crystal, symmetry, system, method, remark, result, observed
K2WO4, Fd-3m, -, r2SCAN, -, mean electron effective mass 0.57 electron masses, -
ZnWO3F2, Cmcm, vanadium incorporated on the Zn sublattice, r2SCAN with HSE06 band edges, -, zero phonon line (hole capture at charge +1) 2.74 eV; relaxation energy (hole capture at charge +1) 1.02 eV; mean phonon energy (hole capture at charge +1) 96 meV; lower bound on the Huang Rhys factor (hole capture at charge +1) 10.7; emission peak if radiative (hole capture at charge +1) 1.72 eV, -
Hf3Ti4As4, Immm, -, r2SCAN, -, volume 17.5 Å³ per atom, -
Ni(H3PO4)2(H2PO4)2, P-1, -, r2SCAN+U+rVV10, -, effective density of valence states at 300 K 4.3e+20 per cm³; distance to the next valence band of its spin 0.07 eV; distance to the valence top of the other spin 0.04 eV, -
PbSnSSe, R3m, under an applied pressure of 2 GPa, CAM-B3LYP, doubtful: the cell's symmetry or starting geometry may have kept it from a lower structure, calculated band gap 2.38 eV, -
Na2YbCdSb2, Pmc2_1, -, HSE06, -, calculated band gap 0.82 eV, -
LaTaO4, I41/a, -, HSE06, -, calculated band gap 6.29 eV, -
potassium plumbate, Cmc2_1, -, r2SCAN, signs depend on the cell's orientation, Pockels coefficient (r42) 3.01 pm/V; Pockels coefficient (r23) 2.27 pm/V; Pockels coefficient (r51) -1.44 pm/V; Pockels coefficient (r13) -0.66 pm/V; Pockels coefficient (r33) 0.31 pm/V, -
Cr2Ru, Fd-3m, -, MACE-MPA-0 (machine-learned potential), -, formation energy 0.06 eV per atom, -
Th2O2S, P-3m1, -, r2SCAN, -, shear modulus 68 GPa; Young's modulus 177 GPa, -
ScFe4Ga, F-43m, "Cu_{Fe} defect, 1 of 16 replaced", PBEsol+DMFT, -, largest lasting moment of a d shell in the paramagnet 1.492 μB; largest instantaneous moment of a d shell 2.219 μB, -
film of V(110) on LiTaO3(10−10) (lithium niobate type), -, -, r2SCAN+rVV10, this method failed a lab check: a work of adhesion's change between two substrates, work of separation 2.27 J/m²; work of adhesion (at most twice the metal's surface energy) 2.27 J/m²; contact angle 103 degrees, -
In2Te, C2/m, -, MS-PBEl, doubtful: it includes the strain energy of another functional's geometry, formation energy -0.15 eV per atom, In2Te (phase not stated): formation enthalpy = -19 kcal/mol (298 K)
Zn2V3O8, R-3m, -, r2SCAN+U, -, mean Bader charge (Zn) 1.37 e; mean Bader charge (V) 2.21 e; mean Bader charge (O) -1.17 e, -
Ti3Rh2Au, P4/mmm, -, r2SCAN, -, "electrons per atom (filled shells, Ti 3d) 2.8; band centre from the Fermi level (filled shells, Ti 3d) -2.28 eV; electrons per atom (filled shells, Rh 4d) 8.3; band centre from the Fermi level (filled shells, Rh 4d) -3.48 eV; electrons per atom (filled shells, Au 5d) 9.6; band centre from the Fermi level (filled shells, Au 5d) -5.33 eV", -
Y4AgGa12, Im-3m, -, r2SCAN, -, states at the Fermi level 0.34 per eV per atom, -
Ca(OH)2/ZrS2 vdW heterojunction, -, -, r2SCAN+rVV10, -, binding energy 12.4 meV/Å²; spacing 2.26 Å; interface dipole -0.293 eV, -
Ta4Rh5Sb5, I-4, -, r2SCAN, -, mean on site force constant (Ta) 233 N/m; mean on site force constant (Rh) 234 N/m; mean on site force constant (Sb) 188 N/m, -
GdRh2Si2, I4/mmm, -, r2SCAN, -, colour CIELAB (L*) 77; colour CIELAB (a*) -3; colour CIELAB (b*) 9; colour CIELAB (C*) 10, -
Sr2LaWO6, C2/m, -, r2SCAN+U, -, bulk modulus 132 GPa, -
MgZnGaS3Cl, Pc, -, "a hybrid's calculation of manganese's light (HSE06 ΔSCF on r2SCAN+U's structure, scaled to measurement)", -, energy of Mn²⁺'s emission 1.71 eV, -
gamma-TiCu (101) surface, -, "terminated by half a layer of Ti, with Cu beneath", r2SCAN, -, work function 3.71 eV, -
K3Li2VF8, P-3m1, -, r2SCAN+U, -, magnetisation 0.12 T, -
CaGaF5, P212121, -, r2SCAN shifted to the HSE06 gap, -, onset of direct absorption at 1 per μm 8.61 eV; calculated onset above band gap 0.17 eV; onset of direct absorption at 10 per μm 9.36 eV; direct absorption at 589 nm 0.00 per μm; efficiency of an ideal solar cell 0.5 μm thick by direct absorption 0.0 %, -